Formula & Symmetry & Case & Theory & Remark & Result & experiment \\
\hline
Al$_{2}$PdIr$_{2}$CrTi$_{2}$ & P$\bar{4}$m2 & - & r2SCAN + spin-orbit coupling & - & orbital moments (spins along a, Pd) 0.010 μB & - \\
Ba3YRu2O9 & P-3m1 & - & DFT-r2SCAN & - & magnetic moment 0.33 μB per atom & - \\
Li$_{3}$As(0001) with a CaCd$_{2}$As$_{2}$(0001) overlayer & - & - & r2SCAN+rVV10 with HSE06 band edges & - & valence offset (film less substrate) 1.11 eV; conduction offset (film less substrate) 0.93 eV & - \\
ZnHf$_{2}$C & R3m & - & DFT-r2SCAN & - & plasma frequency 3.98 eV; rms Fermi velocity 3.79 ×10⁵ m/s; resistivity times mean free path 13.6 ×10⁻¹⁶ Ω m²; lowest plasma frequency 2.56 eV; highest plasma frequency 4.52 eV; resistivity times mean free path along best axis 11.2 ×10⁻¹⁶ Ω m² & - \\
Sr4Te2BrCl3 & Cm & - & HSE06+D3(BJ) & - & calculated band gap 3.80 eV & - \\
MgVO3 & Cmcm & +2.4% biaxial strain in the (100) plane & PBEsol+SOC & - & largest spin moment on one atom 0.998 μB; largest orbital moment on one atom, in size 0.012 μB & - \\
Ga$_{3}$Gd$_{5}$ & P4/ncc & - & DFT-r2SCAN & - & colour CIELAB (L*) 75; colour CIELAB (a*) 1; colour CIELAB (b*) 5; colour CIELAB (C*) 5 & - \\
HfMo$_{2}$(100)/TiO$_{2}$(112) (I4$_{1}$/amd) & - & - & r2SCAN+rVV10 & - & shortest distance across 2.03 Å; interface dipole -1.66 eV & - \\
LiICl$_{6}$ & C2/m & - & r2SCAN+rVV10 & - & hole density of states mass 6.7 m_e; effective density of valence states at 300 K 4.4e+20 per cm³; distance to the next valence band 0.26 eV & - \\
rocksalt TiC & Fm$\bar{3}$m & at 600 K & DFT-r2SCAN & - & frequency below which heat is carried (50%) 217 cm-1; frequency below which heat is carried (90%) 527 cm-1 & - \\
Nb$_{2}$MnBa$_{3}$O$_{9}$ & P$\bar{3}$m1 & (01$\bar{1}$2) slab, terminated by a half layer of O, with BaNbO beneath & r2SCAN+U & - & tensile surface stress averaged over directions 0.7 N/m & - \\
In$_{2}$SiTe & I$\bar{4}$2d & temperature: 300 & Boltzmann equation in r2SCAN & - & mean lattice thermal conductivity at 300 K by the Boltzmann equation in r2SCAN 6.28 W/(m K); lattice thermal conductivity in its worst direction at 300 K by the Boltzmann equation in r2SCAN 5.64 W/(m K); ratio of the best direction's lattice thermal conductivity to the worst's at 300 K by the Boltzmann equation in r2SCAN 1.17; mean width of the phonons, as a share of their frequency, at 300 K by the Boltzmann equation in r2SCAN 0.70 %; share of the lattice thermal conductivity that is tunnelling between modes at 300 K by the Boltzmann equation in r2SCAN 1.00 % & - \\
Kr & P6$_{3}$/mmc & - & HSE06+D3 & doubtful: the differences between the cells may be largely numerical noise or rounding & density 2.502 g/cm³; mean distance to the nearest neighbour 4.283 Å; lattice constant a 4.283 Å; lattice constant c 7.001 Å; shortest distance from Kr to another atom 4.283 Å & Kr (P63/mmc): a = 4 Å (film, 26 K); Kr (solid, Fm-3m): density 3.07 g/cm³ (solidified gas) \\
Te$_{40.7}$Ge$_{36}$Se$_{18.3}$Sb$_{5}$ glass & - & - & a learned potential & - & density 5.152 g/cm³; number density 31.460 atoms/nm³; mean coordination 2.879 & - \\
K$_{3}$OCl & Pnma & - & r2SCAN+rVV10 & - & mean Bader charge (K) 0.79 e; mean Bader charge (O) -1.52 e; mean Bader charge (Cl) -0.86 e & - \\
TiRhCuGa & F-43m & - & DFT-PBEsol & without LO-TO splitting & highest zone-center phonon 242 cm⁻¹ & - \\
ordered Sr$_{0.5}$Ca$_{1.5}$Ge & Pmc2$_{1}$ & (110) slab, 8.5 Å film & DFT-HSE06 & - & surface ionization energy 2.62 eV & - \\
CuAg$_{2}$PO$_{4}$ & P1 & - & DFT-r2SCAN & - & electron Frohlich coupling 2.54; electron polaron binding 88 meV; electron polaron mass 1.7 m_e; hole Frohlich coupling 4.25; hole polaron binding 152 meV; hole polaron mass 9.2 m_e & - \\
Cu2InAlSe4 & I-4 & - & DFT-r2SCAN & - & vibrational free energy (50 K) 29 meV/atom; vibrational free energy (100 K) 24 meV/atom; vibrational free energy (200 K) 2 meV/atom; vibrational free energy (298 K) -31 meV/atom; vibrational free energy (600 K) -174 meV/atom; vibrational free energy (1000 K) -424 meV/atom & - \\
BiNi$_{4}$Mg & F$\bar{4}$3m & - & DFT-r2SCAN & - & field gradient Vzz (Mg) 0.00 ×10²¹ V/m²; field gradient Vzz (Ni) -4.05 ×10²¹ V/m²; field gradient's asymmetry (Ni) 0.00; quadrupole coupling size (Ni) 15.9 MHz; highest NQR line (Ni) 7.93 MHz; field gradient Vzz (Bi) 0.00 ×10²¹ V/m² & - \\
ScY$_{3}$P$_{4}$ & Cmmm & - & DFT-r2SCAN & - & mean Bader basin volume (Y) 14.8 Å³; mean Bader basin volume (Sc) 11.2 Å³; mean Bader basin volume (P) 30.0 Å³ & - \\
YLaO$_{3}$ & P2$_{1}$/m & on the lattice of LaScO3 & DFT-HSE06 & - & calculated band gap 4.63 eV & - \\
ordered Ba$_{0.125}$Sr$_{0.875}$NbO$_{3}$ & Pm$\bar{3}$m & - & DFT-r2SCAN & - & states at the Fermi level per eV per atom of its element (Ba 5d) 0.062; states at the Fermi level per eV per atom of its element (Sr 4d) 0.050; states at the Fermi level per eV per atom of its element (Nb 4d) 1.02; states at the Fermi level per eV per atom of its element (O 2p) 0.057 & - \\
NbInO$_{4}$ & C2/m & W-for-Nb substitution & r2SCAN with HSE06 band edges & further charges may be stable & zero phonon line (hole capture at charge 0) 3.98 eV; relaxation energy (hole capture at charge 0) 0.85 eV; mean phonon energy (hole capture at charge 0) 83 meV; emission peak if radiative (hole capture at charge 0) 3.13 eV & - \\
SnAlN & P3m1 & - & r2SCAN+rVV10 & - & formation energy -0.97 eV per atom & - \\
Ag2Cu5Al5 & P3m1 & Au substituting for Ag (next to 9 Ag and 3 Cu), 1 in 8 & DFT-r2SCAN & - & substitution energy -0.30 eV & - \\
crystalline Nb3Re on amorphous ZrO2 with 4.5 O/nm² between them & - & - & DFT-r2SCAN & a learned potential made the glass & work function of the parted electrode 4.946 eV; unrelaxed work of separation 3.348 J/m² & - \\
Ga$_{5}$AgTe$_{8}$ & C2 & - & HSE06 + spin-orbit coupling & - & undoped conductivity over relaxation time (best conducting, 300 K) 2e-05 ×10¹⁸ per Ω m s; undoped conductivity over relaxation time (best conducting, 600 K) 0.014 ×10¹⁸ per Ω m s; undoped conductivity over relaxation time (best conducting, 900 K) 0.17 ×10¹⁸ per Ω m s; undoped conductivity over relaxation time (second, 300 K) 1.4e-05 ×10¹⁸ per Ω m s; undoped conductivity over relaxation time (second, 600 K) 0.010 ×10¹⁸ per Ω m s; undoped conductivity over relaxation time (second, 900 K) 0.13 ×10¹⁸ per Ω m s & - \\
Mo$_{40}$Al$_{23}$Y$_{20}$Zr$_{17}$ glass & - & - & DFT-r2SCAN & a learned potential made the glass; this method failed its lab check & total thermal conductivity at 300 K 4.64 W/(m K); electronic thermal conductivity at 300 K 4.14 W/(m K); vibrational thermal conductivity at 300 K 0.50 W/(m K) & - \\
La3Al2Sn2 & Immm & - & DFT-r2SCAN & - & calculated band gap 0.00 eV & - \\
Sc3Zn2Al & P4/mmm & - & DFT-r2SCAN & - & shear modulus 48.1 GPa; Young's modulus 121 GPa; Poisson ratio 0.26; density 4.32 g/cm³; hydrostatic bulk modulus 82.3 GPa; universal anisotropy index 2.8 & - \\
AuAg$_{3}$Y$_{4}$ & P4/mmm & (100) slab, terminated by 4 Y, with Ag$_{3}$Au beneath and, on the other side, Ag$_{3}$Au-terminated, with 4 Y beneath & DFT-r2SCAN & - & mean surface energy 1.31 J/m²; mean tensile surface stress averaged over directions 0.7 N/m & - \\